SrPdAl9 in P63/mmc
functional: r2SCAN meta-GGA
bulk modulus K: 78 GPa

Pd2CuSn4 in R-3m
functional: MACE-MPA-0 (machine-learned potential)
bulk modulus K: 71 GPa

InNiSb in F-43m
functional: r2SCAN meta-GGA
single-crystal elastic constant C44: 32.92 GPa
VRH Poisson's ratio: 0.325
speed of sound (longitudinal, polycrystalline): 4.203 km s⁻¹
transverse acoustic velocity vT in polycrystalline form: 2.141 km s⁻¹
Debye characteristic temperature from elastic data: 262.7 K

perovskite CaZrS3 in Pnma, electrons in the conduction band
functional: r2SCAN with spin–orbit coupling
(PF/τ)_max (300 K): 26 ×10¹⁰ W/(m K² s)
(PF/τ)_max (600 K): 54 ×10¹⁰ W/(m K² s)
(PF/τ)_max (900 K): 76 ×10¹⁰ W/(m K² s)

YTe in P-6m2
functional: r2SCAN+rVV10
zz component of the Y electric-field-gradient tensor in its principal axis system: -2.08 ×10²¹ V/m²
quadrupole asymmetry parameter for yttrium: 0.00
zz component of the Te electric-field-gradient tensor in its principal axis system: 5.12 ×10²¹ V/m²
quadrupole asymmetry parameter for tellurium: 0.00

SrMg2As2 in P-3m1
functional: r2SCAN with spin–orbit coupling
intrinsic σ/τ along the a axis at 900 K: 0.00060 ×10¹⁸ per Ω m s
σc/τ (undoped, 900 K): 0.00025 ×10¹⁸ per Ω m s

C3H6BiI2NS2 in C2/c
functional: r2SCAN+rVV10
elastic shear modulus: 4.8 GPa
Young's modulus: 12.6 GPa
Poisson's coefficient ν: 0.31
ρ_calc: 3.63 g/cm^3
bulk modulus: 10.4 GPa
Ranganathan–Ostoja-Starzewski anisotropy index: 1.6

Zn2V2O7 in P-1
functional: r2SCAN meta-GGA
hole effective mass at 14 degrees from the crystallographic a direction: 1.9 m₀
mh* along b: 4.0 m₀
hole eff. mass (2° from ab-plane normal): 48 m₀

SrY2Se4 in Cmcm, calculated at 300 K
functional: r2SCAN+rVV10
frequency ω at which the normalized cumulative κL reaches 50%: 55 1/cm
frequency ω at which the normalized cumulative κL reaches 90%: 163 1/cm

perovskite KMgF3 in Pm-3m, hole transport
functional: HSE06 with spin–orbit coupling
(PF/τ)_max (300 K): 34 ×10¹⁰ W/(m K² s)
(PF/τ)_max (600 K): 53 ×10¹⁰ W/(m K² s)
(PF/τ)_max (900 K): 63 ×10¹⁰ W/(m K² s)

Pa2AsON in P3m1
functional: HSE06 hybrid DFT
calculated bandgap: 0.15 eV

AlGaAs2(100) (P-4m2) [zincblende (110)] covered by zinc selenide (110) (F-43m), lattice match 3
functional: r2SCAN+rVV10
remark: this method missed its lab check
valence band discontinuity ΔEv (positive if higher in the film): -0.65 eV
conduction band discontinuity ΔEc (positive if higher in the film): -0.25 eV

ScPd9In2 in P4/mmm
functional: r2SCAN meta-GGA
L*: 83
CIE a*: -5
CIELAB b* (+ yellow, − blue): 0.00
chroma C*: 5

SrP5 in P21
functional: r2SCAN meta-GGA
mean Bader basin volume V_Bader of Sr: 19.7 Å^3
mean Bader basin volume V_Bader of P: 23.9 Å^3

HfTi2Ta in P4/mmm
functional: r2SCAN meta-GGA
average net Bader charge per Hf atom: -0.01 e
average net Bader charge per Ti atom: 0.61 e
average net Bader charge per Ta atom: -1.20 e

Y6Pt2S in P21/c
functional: r2SCAN meta-GGA
Y 4d PDOS at EF (states/eV/Y atom): 0.95
Pt 5d PDOS at EF (states/eV/Pt atom): 0.16
S 3p PDOS at EF (states/eV/S atom): 0.048

GdNiPb2 in P4/nmm, on the lattice of GdNiSb2
functional: DFT (PBEsol)
net magnetic moment μ: 1.78 μB/atom

AlVO4 in I-4, (100)-oriented surface, terminated by a half-occupied layer of O, with O beneath, from the bulk band edges
functional: r2SCAN meta-GGA
surface ionization potential (IP): 8.88 eV

IrAg2Zn5 in I4/mmm
functional: r2SCAN meta-GGA
shortest Ir–Zn bond length: 2.64 Å
minimum Zn–Zn interatomic distance: 2.64 Å
shortest Ag–Zn bond length: 2.74 Å

AgBiP2S6 in P-1
functional: r2SCAN+D4
lattice parameter along the a axis: 6.408 Å
b lattice parameter: 7.187 Å
lattice parameter c: 9.629 Å
unit cell angle ∠(b, c): 92.55 deg
interaxial angle β: 90.99 deg
unit-cell parameter γ: 95.22 deg
measured: a = 6.383, b = 7.144, c = 9.537 Å (single crystal, 298 K, single-crystal X-ray diffraction, on the paper's own axes)

TbNiGa in Pnma, (001)-oriented surface, Ga-terminated, with Ni beneath
functional: r2SCAN meta-GGA
outward displacement of the outermost Ga atoms relative to the slab centre: -0.07 Å

LiFeO2 in Pna21
functional: r2SCAN+U
net magnetic moment μ: 0.00 μB/atom

Hg3GeTe2F6 in P-3m1
functional: r2SCAN+rVV10
average net Bader charge per Hg atom: 0.40 e
average net Bader charge per Ge atom: 2.79 e
average net Bader charge per Te atom: 0.31 e
average net Bader charge per F atom: -0.77 e

Y6CrGe2S14 in P1
functional: r2SCAN shifted to the HSE06 gap
calculated absorption onset energy minus bandgap: 0.07 eV
optical absorption edge at 10 μm⁻¹ (direct transitions only): 4.27 eV
589 nm absorption coefficient due to k-conserving transitions: 1.0 per μm
ideal PCE at 0.5 μm absorber thickness (direct transitions only): 21.7 %